First-principles data

Task: estimate the r2SCAN+rVV10 result for glassy Ge0.3As0.08Sb0.16Te0.46 (remark: a learned potential made the glass).
Answer: mass per unit volume 5.588 g/cm^3, elastic modulus 25.508 GPa, average number of nearest neighbors per atom 2.883, bond length (mean) 2.727 angstrom and formation energy 0.058 eV atom⁻¹

Task: estimate the r2SCAN result for Sr5O14P3 in P63/m (at 300 K) (remark: metallic, and in good metals electrons carry most of the heat; the lattice part leaves out scattering by electrons, so may be too high).
Answer: a-axis κph within one 100 nm crystallite 1.1 W/(m·K), b-axis κph within one 100 nm crystallite 1.1 W/(m·K) and lattice thermal conductivity along the c axis within a single 100 nm grain 1.9 W/(m·K)

Task: estimate the HSE06 result for VNbEu2O6 in P21/c.
Answer: calculated Eg^dir 0.60 eV

Task: estimate the r2SCAN+rVV10 result for Cs2Hg2I4Br2·H2O in Pc.
Answer: cesium 5p occupation number per atom 6.0, occupied Cs 5p band centre relative to the VBM -6.93 eV, mercury 5d occupation number per atom 10, occupied Hg 5d band centre relative to the VBM -5.83 eV, oxygen 2p occupation number per atom 5.0 and occupied O 2p band centre relative to the VBM -4.35 eV

Task: estimate the optB88-vdW result for TlNO2 in P3121 (-2.4% biaxial strain in the (0001) plane).
Answer: electron effective mass m* 1.01 m0

In experiments on Al3La (P63/mmc), the formation enthalpy is -176 kJ/mol (powder, direct calorimetry).
Task: estimate the rev-vdW-DF2 result for Ni3Sn-type Al3La in P63/mmc.
Answer: formation energy from the elements -0.47 eV atom⁻¹

Task: estimate the r2SCAN result for Na3Rh2NpS6 in C2/m.
Answer: mean atomic volume 19.2 Å3/atom

Q: What does HSE06+SOC give for conduction-band electrons in HgC4N3H5Cl2 in P21/m?
A: The Seebeck coefficient at 900 K and a carrier concentration of 1e+18 cm⁻³ is -652 μV K⁻¹, the Seebeck coefficient at 900 K and a carrier concentration of 1e+19 cm⁻³ is -454 μV K⁻¹, the Seebeck coefficient at 900 K and a carrier concentration of 1e+20 cm⁻³ is -261 μV K⁻¹ and the Seebeck coefficient at 900 K and a carrier concentration of 1e+21 cm⁻³ is -98 μV K⁻¹.

Q: What does r2SCAN+U give for GaNiO3 in P-1 (at 600 K)?
A: The frequency at which the normalised accumulated lattice thermal conductivity reaches 50% is 91 cm-1 and the frequency at which the normalised accumulated lattice thermal conductivity reaches 90% is 243 cm-1.

Q: What does r2SCAN give for AgLa4GeO in Cmcm?
A: The closest La–O contact distance is 2.45 angstrom, the closest La–Ag contact distance is 2.97 angstrom and the closest La–Ge contact distance is 2.99 angstrom.

Task: estimate the r2SCAN+SOC result for conduction-band electrons in NbLaBa2O6 in C2/m.
Answer: (S²σ/τ)_max at room temperature 18 ×10¹⁰ W/(m K² s), (S²σ/τ)_max at T = 600 K 49 ×10¹⁰ W/(m K² s) and (S²σ/τ)_max at T = 900 K 74 ×10¹⁰ W/(m K² s)

Task: estimate the SevenNet-l3i5 (machine-learned potential) result for argyrodite Li6PO5Cl.
Answer: formation energy from the elements -2.18 eV atom⁻¹

Q: What does r2SCAN+U give for a chemically disordered alloy of GdVxGa1−xO3 (x = 0.125) in Pnma?
A: The formation energy from the elements is -3.05 eV atom⁻¹.

Q: What does r2SCAN+rVV10 and r2SCAN give for SnBi4Se7 in P-3m1?
A: The dimensionless Fröhlich coupling strength for electrons is 0.518, the electron polaron binding energy is 9.3 meV, the m*_pol (electron) is 0.19 m0, the hole–LO-phonon Fröhlich coupling αh is 0.688, the binding energy E_pol of a hole polaron is 13 meV and the polaron effective mass mp* (holes) is 0.38 m0.

Task: estimate the HSE06 result for AlCu2BS4 in C2.
Answer: a-axis lattice constant 7.305 angstrom, unit-cell parameter b 9.796 angstrom, lattice constant c 5.167 angstrom, crystal density 3.723 g/cm^3, mean nearest-neighbour distance 2.073 angstrom and mean bond length at the B site for 4-fold coordination 1.936 angstrom

Q: What does HSE06 give for Th3Sb3As in R3c?
A: The calculated Eg^dir is 0.51 eV and the calculated Eg (with SOC) is 0.11 eV.